First-principles data

tetragonal AlZr₂Mg (space group P4/mmm, tetragonal) / PET-OMAD-S (machine-learned potential) / lowest optical phonon at the zone centre (negative if imaginary): 114.8 cm⁻¹ / mean linear thermal expansion coefficient at 300 K: 3.346 10⁻⁶/K / mean Grüneisen parameter at 300 K: 0.428 / heat capacity at constant pressure at 300 K: 92.52 J/(mol K) / entropy at 298.15 K: 121.08 J/(mol K)
α-MgH₂ (space group P4₂/mnm, tetragonal) / r2SCAN / lowest optical phonon at the zone centre (negative if imaginary): 197.5 cm⁻¹ / heat capacity at constant pressure at 300 K: 34.20 J/(mol K) / entropy at 298.15 K: 29.769 J/(mol K) [measured: heat capacity = 35.4 J/(mol K) (298.15 K, evaluated compilation), standard entropy = 31.1 J/(mol K) (single crystal, 298 K)]
γ-AlTi (space group P4/mmm, tetragonal) / PBEsol / lowest optical phonon at the zone centre (negative if imaginary): 271.5 cm⁻¹ / mean linear thermal expansion coefficient at 300 K: 9.225 10⁻⁶/K / mean Grüneisen parameter at 300 K: 1.390 / heat capacity at constant pressure at 300 K: 46.12 J/(mol K) / entropy at 298.15 K: 48.24 J/(mol K) [measured: AlTi (δ): standard entropy = 52.3 J/(mol K) (298 K); AlTi (γ, P4/mmm): linear thermal expansion coefficient = 11 10⁻⁶/K (polycrystal, 300 K)]
HgCu2SiS2Se2 (space group Fmm2) / r2SCAN / lowest optical phonon at the zone centre (negative if imaginary): 31.77 cm⁻¹ / mean linear thermal expansion coefficient at 300 K: 10.02 10⁻⁶/K / mean Grüneisen parameter at 300 K: 1.175 / heat capacity at constant pressure at 300 K: 184.48 J/(mol K) / entropy at 298.15 K: 282.56 J/(mol K)
trigonal Hf₂O (space group P3̄m1, trigonal) / r2SCAN / lowest optical phonon at the zone centre (negative if imaginary): 98.00 cm⁻¹ / mean linear thermal expansion coefficient at 300 K: 8.060 10⁻⁶/K / thermal expansion coefficient across the c axis at 300 K: 7.494 10⁻⁶/K / thermal expansion coefficient along the c axis at 300 K: 9.193 10⁻⁶/K / mean Grüneisen parameter at 300 K: 1.866 / heat capacity at constant pressure at 300 K: 69.33 J/(mol K)
trigonal GaBaSb (space group P3m1, trigonal) / PBEsol / lowest optical phonon at the zone centre (negative if imaginary): 100.2 cm⁻¹ / mean linear thermal expansion coefficient at 300 K: 16.49 10⁻⁶/K / mean Grüneisen parameter at 300 K: 1.467 / heat capacity at constant pressure at 300 K: 74.64 J/(mol K) / entropy at 298.15 K: 134.58 J/(mol K)
Ba4SiGe (space group R-3m) / PBEsol / lowest optical phonon at the zone centre (negative if imaginary): 46.52 cm⁻¹ / mean linear thermal expansion coefficient at 300 K: 17.24 10⁻⁶/K / mean Grüneisen parameter at 300 K: 1.177 / heat capacity at constant pressure at 300 K: 149.52 J/(mol K) / entropy at 298.15 K: 297.12 J/(mol K)
tetragonal GaAgPt₂ (space group P4/mmm, tetragonal) / PET-OMAD-S (machine-learned potential) / lowest optical phonon at the zone centre (negative if imaginary): 70.10 cm⁻¹ / mean linear thermal expansion coefficient at 300 K: 11.41 10⁻⁶/K / mean Grüneisen parameter at 300 K: 2.298 / heat capacity at constant pressure at 300 K: 98.48 J/(mol K) / entropy at 298.15 K: 157.32 J/(mol K)
MgSO4 (space group Cmcm), at 7.5 GPa / r2SCAN / lowest optical phonon at the zone centre (negative if imaginary): 171.8 cm⁻¹ / mean linear thermal expansion coefficient at 300 K: 7.811 10⁻⁶/K / mean Grüneisen parameter at 300 K: 1.019 / heat capacity at constant pressure at 300 K: 91.74 J/(mol K) / entropy at 298.15 K: 77.34 J/(mol K) [measured: MgSO4 (Cmcm) at ambient pressure: linear thermal expansion coefficient = 12.5 10⁻⁶/K (300 K, neutron powder diffraction); MgSO4 (orthorhombic) at ambient pressure: standard entropy = 91.6 J/(mol K) (298 K); MgSO4 (phase not stated) at ambient pressure: heat capacity = 23.06 cal/(mol K) (298 K)]
tetragonal AgMgP (space group P4/nmm, tetragonal) / r2SCAN / lowest optical phonon at the zone centre (negative if imaginary): 50.72 cm⁻¹ / mean linear thermal expansion coefficient at 300 K: 23.16 10⁻⁶/K / thermal expansion coefficient across the c axis at 300 K: 31.92 10⁻⁶/K / thermal expansion coefficient along the c axis at 300 K: 5.639 10⁻⁶/K / mean Grüneisen parameter at 300 K: 2.706 / heat capacity at constant pressure at 300 K: 74.40 J/(mol K)
rhombohedral ordered AlP₀.₂₅As₀.₅Sb₀.₂₅ (space group R3m, rhombohedral) / PBEsol / lowest optical phonon at the zone centre (negative if imaginary): 46.37 cm⁻¹ / mean linear thermal expansion coefficient at 300 K: 4.018 10⁻⁶/K / mean Grüneisen parameter at 300 K: 0.539 / heat capacity at constant pressure at 300 K: 44.10 J/(mol K) / entropy at 298.15 K: 54.78 J/(mol K)
LuTlS2 (space group R-3m) / PBEsol / lowest optical phonon at the zone centre (negative if imaginary): 43.33 cm⁻¹ / mean linear thermal expansion coefficient at 300 K: 16.90 10⁻⁶/K / thermal expansion coefficient across the c axis at 300 K: 11.90 10⁻⁶/K / thermal expansion coefficient along the c axis at 300 K: 26.90 10⁻⁶/K / mean Grüneisen parameter at 300 K: 1.660 / heat capacity at constant pressure at 300 K: 97.00 J/(mol K)
Te (space group P3121) / PBEsol / lowest optical phonon at the zone centre (negative if imaginary): 81.52 cm⁻¹ / mean linear thermal expansion coefficient at 300 K: 14.04 10⁻⁶/K / thermal expansion coefficient across the c axis at 300 K: 19.10 10⁻⁶/K / mean Grüneisen parameter at 300 K: 1.090 / heat capacity at constant pressure at 300 K: 24.86 J/(mol K) / entropy at 298.15 K: 48.81 J/(mol K) [measured: linear thermal expansion coefficient = 16.7 10⁻⁶/K (hexagonal, 293 K), linear thermal expansion coefficient = 27.2 10⁻⁶/K (hexagonal, in the basal plane, 300 K), Grüneisen parameter = 1.44 (from thermal expansion, bulk modulus and heat capacity), heat capacity = 25.6 J/(mol K) (γ-Se type), standard entropy = 11.88 cal/(mol K) (hexagonal)]
orthorhombic WB₂ (space group Pmmn, orthorhombic) / r2SCAN / lowest optical phonon at the zone centre (negative if imaginary): 170.0 cm⁻¹ / mean linear thermal expansion coefficient at 300 K: 4.019 10⁻⁶/K / mean Grüneisen parameter at 300 K: 1.381 / heat capacity at constant pressure at 300 K: 48.15 J/(mol K) / entropy at 298.15 K: 40.80 J/(mol K) [measured: WB2 (P63/mmc): linear thermal expansion coefficient = 3.6 10⁻⁶/K (in the basal plane, 300 K, high-temperature X-ray powder diffraction)]
trigonal YSc₂N₃ (space group P3̄m1, trigonal) / PBEsol / lowest optical phonon at the zone centre (negative if imaginary): 152.5 cm⁻¹ / mean linear thermal expansion coefficient at 300 K: 8.302 10⁻⁶/K / thermal expansion coefficient across the c axis at 300 K: 8.527 10⁻⁶/K / thermal expansion coefficient along the c axis at 300 K: 7.851 10⁻⁶/K / mean Grüneisen parameter at 300 K: 1.817 / heat capacity at constant pressure at 300 K: 119.52 J/(mol K)
tetragonal ordered Mg₀.₅Hg₀.₅SiSb₂ (space group I4̄, tetragonal) / r2SCAN / lowest optical phonon at the zone centre (negative if imaginary): 35.22 cm⁻¹ / mean linear thermal expansion coefficient at 300 K: 5.447 10⁻⁶/K / mean Grüneisen parameter at 300 K: 0.644 / heat capacity at constant pressure at 300 K: 92.84 J/(mol K) / entropy at 298.15 K: 150.56 J/(mol K)
tetragonal ordered In₀.₂₅Ga₀.₂₅Al₀.₅P (space group P4̄m2, tetragonal) / PET-OMAD-S (machine-learned potential) / lowest optical phonon at the zone centre (negative if imaginary): 64.35 cm⁻¹ / mean linear thermal expansion coefficient at 300 K: 3.780 10⁻⁶/K / mean Grüneisen parameter at 300 K: 0.522 / heat capacity at constant pressure at 300 K: 43.18 J/(mol K) / entropy at 298.15 K: 51.56 J/(mol K)
In2SnSe (space group I-42d) / PBEsol / lowest optical phonon at the zone centre (negative if imaginary): 35.12 cm⁻¹ / mean linear thermal expansion coefficient at 300 K: 5.800 10⁻⁶/K / mean Grüneisen parameter at 300 K: 0.559 / heat capacity at constant pressure at 300 K: 97.08 J/(mol K) / entropy at 298.15 K: 181.72 J/(mol K)
monoclinic GeSi₅ (space group P2/m, monoclinic) / PET-OMAD-S (machine-learned potential) / lowest optical phonon at the zone centre (negative if imaginary): 83.79 cm⁻¹ / mean linear thermal expansion coefficient at 300 K: 2.085 10⁻⁶/K / mean Grüneisen parameter at 300 K: 0.315 / heat capacity at constant pressure at 300 K: 123.66 J/(mol K) / entropy at 298.15 K: 135.18 J/(mol K)
orthorhombic RuHfSi (space group Pnma, orthorhombic) / PBEsol / lowest optical phonon at the zone centre (negative if imaginary): 89.60 cm⁻¹ / mean linear thermal expansion coefficient at 300 K: 6.132 10⁻⁶/K / mean Grüneisen parameter at 300 K: 1.562 / heat capacity at constant pressure at 300 K: 68.82 J/(mol K) / entropy at 298.15 K: 89.16 J/(mol K)
WC-type RuB / r2SCAN / lowest optical phonon at the zone centre (negative if imaginary): 536.0 cm⁻¹ / mean linear thermal expansion coefficient at 300 K: 5.107 10⁻⁶/K / thermal expansion coefficient across the c axis at 300 K: 5.232 10⁻⁶/K / thermal expansion coefficient along the c axis at 300 K: 4.858 10⁻⁶/K / mean Grüneisen parameter at 300 K: 1.613 / heat capacity at constant pressure at 300 K: 37.50 J/(mol K)
TiNb3 (space group P4/mmm) / r2SCAN / lowest optical phonon at the zone centre (negative if imaginary): 99.10 cm⁻¹ / mean linear thermal expansion coefficient at 300 K: 8.708 10⁻⁶/K / mean Grüneisen parameter at 300 K: 1.772 / heat capacity at constant pressure at 300 K: 101.40 J/(mol K) / entropy at 298.15 K: 149.72 J/(mol K)
EuGe2-type BaSi₂ / r2SCAN / lowest optical phonon at the zone centre (negative if imaginary): 138.6 cm⁻¹ / mean linear thermal expansion coefficient at 300 K: 10.43 10⁻⁶/K / thermal expansion coefficient across the c axis at 300 K: 9.907 10⁻⁶/K / thermal expansion coefficient along the c axis at 300 K: 11.49 10⁻⁶/K / mean Grüneisen parameter at 300 K: 1.141 / heat capacity at constant pressure at 300 K: 69.54 J/(mol K) [measured: BaSi2 (Pnma): linear thermal expansion coefficient = 8.2 10⁻⁶/K (293 to 923 K)]
ullmannite-type IrSbSe / PBEsol / lowest optical phonon at the zone centre (negative if imaginary): 99.18 cm⁻¹ / mean linear thermal expansion coefficient at 300 K: 6.407 10⁻⁶/K / mean Grüneisen parameter at 300 K: 1.470 / heat capacity at constant pressure at 300 K: 70.95 J/(mol K) / entropy at 298.15 K: 95.43 J/(mol K)
tetragonal Hf₂N₂O (space group I4/mmm, tetragonal) / r2SCAN / lowest optical phonon at the zone centre (negative if imaginary): 172.0 cm⁻¹ / heat capacity at constant pressure at 300 K: 93.05 J/(mol K) / entropy at 298.15 K: 103.20 J/(mol K)
orthorhombic AlAsO₄ (space group Cmcm, orthorhombic) / PBEsol / lowest optical phonon at the zone centre (negative if imaginary): 160.9 cm⁻¹ / mean electronic relative permittivity: 3.494 / mean linear thermal expansion coefficient at 300 K: 8.255 10⁻⁶/K / mean Grüneisen parameter at 300 K: 0.960 / heat capacity at constant pressure at 300 K: 103.02 J/(mol K) / entropy at 298.15 K: 85.80 J/(mol K)
orthorhombic PtW (space group Pmma, orthorhombic) / PBEsol / lowest optical phonon at the zone centre (negative if imaginary): 90.62 cm⁻¹ / mean linear thermal expansion coefficient at 300 K: 6.124 10⁻⁶/K / mean Grüneisen parameter at 300 K: 2.258 / heat capacity at constant pressure at 300 K: 49.32 J/(mol K) / entropy at 298.15 K: 71.12 J/(mol K)
NbRuPtCu (space group Pmmm) / PBEsol / lowest optical phonon at the zone centre (negative if imaginary): 111.3 cm⁻¹ / mean linear thermal expansion coefficient at 300 K: 8.212 10⁻⁶/K / mean Grüneisen parameter at 300 K: 2.249 / heat capacity at constant pressure at 300 K: 96.84 J/(mol K) / entropy at 298.15 K: 132.44 J/(mol K)
tetragonal HfO₂ (space group P4₂/nmc, tetragonal), pressurized to 5 GPa / PET-OMAD-S (machine-learned potential) / lowest optical phonon at the zone centre (negative if imaginary): 108.0 cm⁻¹ / mean linear thermal expansion coefficient at 300 K: 10.81 10⁻⁶/K / thermal expansion coefficient across the c axis at 300 K: 9.180 10⁻⁶/K / thermal expansion coefficient along the c axis at 300 K: 14.09 10⁻⁶/K / mean Grüneisen parameter at 300 K: 2.315 / heat capacity at constant pressure at 300 K: 57.84 J/(mol K) [measured: HfO2 (P21/c) at ambient pressure: linear thermal expansion coefficient = 5.27 10⁻⁶/K (295 K, compiled room-temperature measurements); HfO2 (monoclinic, P21/c) at ambient pressure: linear thermal expansion coefficient = 6.45 10⁻⁶/K (298 to 1973 K); HfO2 (phase not stated) at ambient pressure: linear thermal expansion coefficient = 6.8 10⁻⁶/K, heat capacity = 60.25 J/(mol K) (298.15 K)]
tetragonal WCaO₄ (space group I4₁/amd, tetragonal) / PBEsol / lowest optical phonon at the zone centre (negative if imaginary): 68.12 cm⁻¹ / mean linear thermal expansion coefficient at 300 K: 7.737 10⁻⁶/K / mean Grüneisen parameter at 300 K: 0.862 / heat capacity at constant pressure at 300 K: 115.68 J/(mol K) / entropy at 298.15 K: 143.22 J/(mol K) [measured: WCaO4 (I41/a): standard entropy = 126.4 J/(mol K) (single crystal, 298 K); WCaO4 (scheelite, I41/a): linear thermal expansion coefficient = 14.1 10⁻⁶/K (polycrystal, 298 to 1123 K, dilatometry); WCaO4 (tetragonal, I41/a): Grüneisen parameter = 1.177 (293 K, Hill average of single-crystal elastic constants), heat capacity = 110 J/(mol K)]
tetragonal MgO (space group P4₂/mnm, tetragonal) / PET-OMAD-S (machine-learned potential) / lowest optical phonon at the zone centre (negative if imaginary): 98.50 cm⁻¹ / mean linear thermal expansion coefficient at 300 K: 4.628 10⁻⁶/K / mean Grüneisen parameter at 300 K: 0.589 / heat capacity at constant pressure at 300 K: 36.94 J/(mol K) / entropy at 298.15 K: 30.94 J/(mol K) [measured: MgO (Fm-3m): linear thermal expansion coefficient = 13.5 10⁻⁶/K (approximate); MgO (NaCl structure, Fm-3m): Grüneisen parameter = 1.54 (thermodynamic); MgO (periclase): standard entropy = 6.44 cal/(mol K) (single crystal, 298.15 K, macrocrystal); MgO (phase not stated): heat capacity = 37.2 J/(mol K) (298 K, fused, 99.9% MgO)]
YAlO3 (space group P21/m) / PET-OMAD-S (machine-learned potential) / lowest optical phonon at the zone centre (negative if imaginary): 104.3 cm⁻¹ / mean linear thermal expansion coefficient at 300 K: 3.654 10⁻⁶/K / mean Grüneisen parameter at 300 K: 0.631 / heat capacity at constant pressure at 300 K: 91.70 J/(mol K) / entropy at 298.15 K: 83.75 J/(mol K) [measured: YAlO3 (Pnma): heat capacity = 91.3 J/(mol K) (298 K, quoted from Aggarwal et al.); YAlO3 (perovskite, Pnma): linear thermal expansion coefficient = 9 10⁻⁶/K (single crystal)]